Simulation summary

wurtzite-derived BeSiN2 / a learned potential, quasi-harmonic to first order, at constant pressure, without any electrons' part, on a structure that the potential relaxed and DFT didn't / molar heat capacity Cp at 300 K using a machine-learning force field: 50.4 J/(mol K)
wurtz-kesterite FeAg2SiS4 / DFT-r2SCAN / Cv(50 K): 60.8 J/(mol K) / Cv(100 K): 107.2 J/(mol K) / Cv(200 K): 157.6 J/(mol K) / Cv(298 K): 177.6 J/(mol K) / Cv(600 K): 193.6 J/(mol K) / Cv(1000 K): 197.6 J/(mol K)
Sn2CuZr6 (space group P-62m) / DFT-r2SCAN / energy above the convex hull: 12 meV atom⁻¹ / cohesive energy: 5.36 eV/atom / total density of states (TDOS) at EF: 0.86 per eV per atom / bare Sommerfeld coefficient: 18.18 mJ/(mol K²) / density: 7.17 g/cc / formation enthalpy with spin-orbit coupling: -0.408 eV/atom
Rh2V3Ta3 (space group R32) / DFT-r2SCAN / energy above the convex hull: 26 meV atom⁻¹ / cohesive energy: 6.44 eV/atom / total density of states (TDOS) at EF: 0.47 per eV per atom / bare Sommerfeld coefficient: 8.96 mJ/(mol K²) / density: 12.3 g/cc / formation enthalpy with spin-orbit coupling: -0.346 eV/atom
PtTiSi (space group P-62m) / PET-OMAD-S (machine-learned potential) / lowest zone-centre optic mode frequency (negative when imaginary): 79.40 cm-1 / average linear thermal expansion coefficient at 300 K: 9.482 ppm/°C / Gruneisen gamma at 300 K: 2.111 / Cp at 300 K: 68.37 J/(mol K) / entropy S at T = 298.15 K: 86.76 J/(mol K)
3R-GaAgO2 / DFT-r2SCAN / mean atomic volume Vat (T = 300 K): 12.10 Å^3/atom / mass density at 300 K: 7.19 g/cc / static bulk modulus: 157 GPa / bulk modulus K at T = 0 K: 152 GPa / bulk modulus K at T = 300 K: 150 GPa / isobaric heat capacity at 300 K: 80.4 J/(mol K) [experimental value: bulk modulus = 172 GPa (delafossite, powder, high-pressure X-ray diffraction); GaAgO2 (Pna21): volume = 13.59 Å³/atom (293 K, diffraction)]
TiMnB (space group P-62m) / DFT-r2SCAN / energy above the convex hull: 45 meV atom⁻¹ / cohesive energy: 5.28 eV/atom / total density of states (TDOS) at EF: 0.37 per eV per atom / bare Sommerfeld coefficient: 2.64 mJ/(mol K²) / density: 5.80 g/cc
Sc3MgN (space group P21/m) / DFT-r2SCAN / energy above the convex hull: 73 meV atom⁻¹ / cohesive energy: 4.54 eV/atom / total density of states (TDOS) at EF: 0.59 per eV per atom / bare Sommerfeld coefficient: 6.90 mJ/(mol K²) / density: 3.00 g/cc
α-Co (space group P6_3/mmc), sheared by +1.5% between the [1-100] and [0001] axes / PBEsol+DMFT / Sommerfeld coefficient: 12.96 mJ/(mol K²) [experimental value: unstrained Co (P63/mmc): Sommerfeld coefficient = 4.73 mJ/(mol K²) (low-temperature specific heat)]
Rh3SmC (space group Pm-3m) / PBEsol+DMFT / Sommerfeld coefficient: 1.545 mJ/(mol K²)
Ca2STe (space group R-3m) / DFT-PBEsol / entropy S at T = 298.15 K: 137.36 J/(mol K)
La3Ru2Ag (space group P4/mmm) / DFT-r2SCAN / energy above the convex hull: 58 meV atom⁻¹ / cohesive energy: 4.76 eV/atom / total density of states (TDOS) at EF: 0.41 per eV per atom / bare Sommerfeld coefficient: 5.82 mJ/(mol K²) / density: 8.33 g/cc
Co2Nb (space group P6_3/mmc) / PBEsol+DMFT / Sommerfeld coefficient: 15.921 mJ/(mol K²) [experimental value: Co2Nb (MgCu2 type, Fd-3m): Sommerfeld coefficient = 18.9 mJ/(mol K²)]
HfN (space group P63/mmc) / DFT-r2SCAN / entropy S at T = 298.15 K: 41.46 J/(mol K) [experimental value: HfN (Fm-3m): standard entropy = 45.66 J/(mol K) (298 K)]
Ga3CoYGe (space group Cmcm), element: Ga / r2SCAN, harmonic / ratio of upper to lower edge energy of the lowest-energy phonon gap with the r2SCAN meta-GGA (taken as 1 if gapless): 1.12 / zero-point energy (r2SCAN): 28.9 meV atom⁻¹ / vibrational entropy S_vib at 298 K (r2SCAN): 210.6 J/(mol K) / centroid of the Ga-projected phonon DOS calculated with r2SCAN: 148 cm-1 / mean force constant of Ga (r2SCAN): 102 N/m / r2SCAN rms vibrational amplitude of Ga per Cartesian direction at 0 K: 0.0438 angstrom
CsPuVS4 (space group P21/m) / r2SCAN+rVV10 / energy above the convex hull: 57 meV atom⁻¹ / cohesive energy: 4.68 eV/atom / total density of states (TDOS) at EF: 0.32 per eV per atom / bare Sommerfeld coefficient: 5.25 mJ/(mol K²) / density: 4.88 g/cc / formation enthalpy with spin-orbit coupling: -1.565 eV/atom
AlCoPt (space group Pnma) / PBEsol+DMFT / Sommerfeld coefficient: 17.679 mJ/(mol K²)
CuMn14Se14At (space group I-4), element: At / harmonic phonons (r2SCAN, with PBEsol+U's Born charges) / ratio of upper to lower edge energy of the lowest-energy phonon gap with the r2SCAN meta-GGA (taken as 1 if gapless): 1.06 / zero-point energy (r2SCAN): 26.9 meV atom⁻¹ / vibrational entropy S_vib at 298 K (r2SCAN): 1170 J/(mol K) / CV(298 K) from r2SCAN harmonic phonons: 711 J/(mol K) / centroid of the At-projected phonon DOS calculated with r2SCAN: 62 cm-1 / mean force constant of At (r2SCAN): 62 N/m
Ga2MnHf2 (space group C2/m) / DFT-r2SCAN / energy above the convex hull: 26 meV atom⁻¹ / cohesive energy: 4.79 eV/atom / total density of states (TDOS) at EF: 0.57 per eV per atom / bare Sommerfeld coefficient: 6.75 mJ/(mol K²) / density: 10.39 g/cc / formation enthalpy with spin-orbit coupling: -0.460 eV/atom
TiMgSc2C (space group P4/mmm) / DFT-r2SCAN / energy above the convex hull: 77 meV atom⁻¹ / cohesive energy: 4.78 eV/atom / total density of states (TDOS) at EF: 0.57 per eV per atom / bare Sommerfeld coefficient: 6.70 mJ/(mol K²) / density: 3.19 g/cc
a-Ge0.43Se0.4S0.17 / r2SCAN+rVV10 (remark: a learned potential made the glass) / lattice vibrational entropy at 300 K: 4.52 k_B per atom / zero-point energy per atom: 30.4 meV atom⁻¹
Ni2V5Ta (space group P-4m2) / PBEsol+DMFT / Sommerfeld coefficient: 35.392 mJ/(mol K²)
Y4GeSeS2 (space group P2/m) / DFT-r2SCAN / energy above the convex hull: 19 meV atom⁻¹ / cohesive energy: 5.57 eV/atom / total density of states (TDOS) at EF: 0.31 per eV per atom / bare Sommerfeld coefficient: 5.92 mJ/(mol K²) / density: 5.15 g/cc
MoN2 (space group P-6m2) / DFT-r2SCAN / Cv(50 K): 1.5 J/(mol K) / Cv(100 K): 9.3 J/(mol K) / Cv(200 K): 29.1 J/(mol K) / Cv(298 K): 44.4 J/(mol K) / Cv(600 K): 63.9 J/(mol K) / Cv(1000 K): 70.5 J/(mol K)